DFT results

Calculations on C₈H₅NiS₅ (P2₁) (at p = 6 GPa) with PBEsol+DMFT yield a γ_el of 13.47 mJ/(mol K²).
Calculations on Hf₂NbAg (P4/mmm) with PBEsol+DMFT yield a γ_el of 9.584 mJ/(mol K²).
Calculations on NiSe2 (P-3m1) with PBEsol+DMFT yield a γ_el of 3.462 mJ/(mol K²). In experiments on NiSe2 (Pa-3), the Sommerfeld coefficient is 8.49 mJ/(mol K²) (by heat capacity).
With PBEsol+DMFT, we obtain for ScRhPtZn (F4̄3m) a γ_el of 4.992 mJ/(mol K²).